Computed values

## orthorhombic Hf1 Li2 Rb2 Se4 in C222, No. 21
DD-r²SCANH with spin-orbit coupling results
lowest direct band-to-band transition energy minus band gap in DD-r2SCANH: 0.08 eV

## Cs2Hg2InPb in C2/m
r2SCAN results
net magnetization: 0.00 μB/atom

## monoclinic ordered Ba<sub>0.5</sub>Ca<sub>0.5</sub>MoO<sub>4</sub> in P2/c, No. 13
HSE06 results
theoretical E<sub>g</sub> (direct): 5.19 eV
volumetric mass density: 4.61 g/cc
decomposition energy ΔE<sub>d</sub> (compound minus competing phases): 14 meV per atom

## tetragonal Ga4 Hf1 Mo1 V1 in I-4m2, No. 119
r2SCAN results
volumetric mass density: 9.22 g/cc
decomposition energy ΔE<sub>d</sub> (compound minus competing phases): 31 meV per atom
cohesive energy E<sub>c</sub>: 4.36 eV atom⁻¹
N(E<sub>F</sub>): 0.49 per eV per atom

## orthorhombic bismuth bromide in Cmc2<sub>1</sub>, No. 36
r²SCAN+D4 results
atomic volume: 32.5 Å^3/atom
experimental value: BiBr3 (C2/m): volume 36.37 Å³/atom (diffraction)

## hexagonal Ag1 Au2 Sn1 in P-6m2, No. 187
PBEsol results
electronic DOS in a window of about ±0.2 eV centered on the Fermi energy: 0.509 states/eV per atom
average Fermi velocity: 7.565 10⁵ m/s
elastic constant C<sub>11</sub>: 88.30 GPa
elastic constant C<sub>12</sub>: 102.6 GPa
elastic constant C<sub>13</sub>: 89.26 GPa
elastic constant C<sub>33</sub>: 148.4 GPa

## tetragonal Co1 Nb1 Pt2 in I4/mmm, No. 139, double counting: fixed, kelvin: 600
PBEsol+DMFT at 600 K with a fixed double counting, paramagnetic results
DMFT-calculated electronic gap of the paramagnet: 0.0 eV
DFT+DMFT mass enhancement factor: 1.9
Sommerfeld constant per formula unit calculated within DMFT: 19.7 mJ/(mol K²)
maximum persistent local magnetic moment along one axis in the paramagnetic state (DMFT): 0.8 μB
largest single-axis instantaneous local moment from dynamical mean-field theory: 1.71 μB

## CaLa2S4 in I-42d
r2SCAN results
volumetric mass density: 4.49 g/cc
decomposition energy ΔE<sub>d</sub> (compound minus competing phases): 14 meV per atom
cohesive energy E<sub>c</sub>: 5.60 eV atom⁻¹
experimental value: CaLa2S4 (I-43d): density 4.524 g/cm³